thiospinel CuNi₂S₄ was studied in r²SCAN, where its highest magnetic moment on any atom equals 0.51 μ_B, its magnetization equals 0.11 T, its absolute spin polarisation at the Fermi level equals 91 % and its energetic preference for ferromagnetism over the lowest-lying alternative ordering equals 17 meV per magnetic atom.

Within r²SCAN, Br₂Ca₃S₃Zn in P3m1 is found to have a net spin moment of 0.00 μB/atom.

Cu₄Te₄Ti in P4̄3m was studied in r2SCAN+rVV10, where its ρ_calc equals 6.40 g cm⁻³, its formation energy with respect to competing phases equals 30 meV/atom and its cohesive energy E_c equals 3.81 eV/atom.

Within r²SCAN, AuMgP in F4̄3m is found to have a ρ_calc of 7.45 g cm⁻³, a formation energy with respect to competing phases of 129 meV/atom and a DOS at the Fermi level of 0.08 per eV per atom.

Within r²SCAN, TiPd5 in Cmmm is found to have a width of the hyperbolic energy window of 0.00 eV, a CIE 1976 a,b chroma of 1, a lightness in CIE L*a*b* colour space of 85, a CIE a* of 0.00, a colour coordinate b* of 1 and a lowest principal plasma energy of 3.74 eV.

Within PBE+D3(BJ), a 2D sheet of SSeW in R3m (5 layers) is found to have a cleaving energy of 0.68 J/m^2.

Cs₄O₇P₂ in Cm was studied in r²SCAN, where its computed energy band gap equals 3.90 eV.

Within GGA-PBEsol, LaB6 in Pm-3m (-1% biaxial strain in the (111) plane) is found to have a computed energy band gap of 0.00 eV.

Within LAK, K2ClF in P4/mmm (remark: doubtful: it includes the strain energy of another functional's geometry) is found to have a ΔE_mix vs. Fm3̄m KCl and Fm3̄m KF of 127.2 meV/atom.

A 2D sheet of ReSSe in P3̄m1 (4 layers) was studied in PBE+D3(BJ), where its cleaving energy equals 0.78 J/m^2.

CoCsO₂ in C2/c was studied in r²SCAN, where its ρ_calc equals 4.87 g cm⁻³, its formation energy with respect to competing phases equals -15 meV/atom and its cohesive energy E_c equals 4.23 eV/atom.

Within HSE, BrCrSe in P4₂/mmc is found to have a computed smallest direct gap of 0.98 eV.

Within PET-OMat-S (machine-learned potential), 4H-CSi (started as P63mc (form 1)) is found to have a cell volume per atom of 10.5 Å^3/atom. Measurements on CSi (R3m) find a volume of 10.35 Å³/atom (diffraction).

Within DFT-LDA, a 2D sheet of Bi₂SeTe₂ in R3̄m (2 layers) is found to have a cleaving energy of 0.27 J/m^2.

zinc-blende BP in F-43m (+1% uniaxial strain along [111]) was studied in HSE, where its computed energy band gap equals 2.01 eV. Measurements on unstrained BP (F-43m) find a band gap of 2.1 eV.

Within r²SCAN, MoO₆PtSc₂ in Cmmm is found to have a highest magnetic moment on any atom of 1.26 μ_B, a magnetization of 0.00 T and an energetic preference for ferromagnetism over the lowest-lying alternative ordering of -2 meV per magnetic atom.

Within r²SCAN, FNbO₂ in Imma is found to have a net spin moment of 0.00 μB/atom.

Ag4(PO4)I in P21/m was studied in HSE, where its computed smallest direct gap equals 1.91 eV.

Within PET-OMat-S (machine-learned potential), SnPbGe2 in Pmn21 (-3% biaxial strain in the (001) plane, other dimensions held) is found to have an energy difference ΔE with respect to the unstrained lattice of 17.21 meV/atom and an average in-plane normal stress (+ tensile, − compressive) of -3.127 GPa.

Within r2SCAN+U, Mn2CrReO6 in R3 is found to have an E_form of -1.97 eV/atom.

Within r²SCAN, BaF₅IPb₂ in P4/nmm (remark: without LO-TO splitting) is found to have a highest optical phonon frequency at Γ of 372 1/cm.

Within DD-r2SCANH with spin-orbit coupling, spinel ZnGa2O4 in Fd-3m is found to have a computed energy band gap of 5.64 eV.

H₂NbTi₂ in I4/mmm was studied in PBEsol with the coupling to phonons, where its linear specific heat coefficient equals 21.90 mJ/(mol K²).

Within r²SCAN, BBeCN₃ in P2₁ is found to have an E_form of -0.82 eV/atom.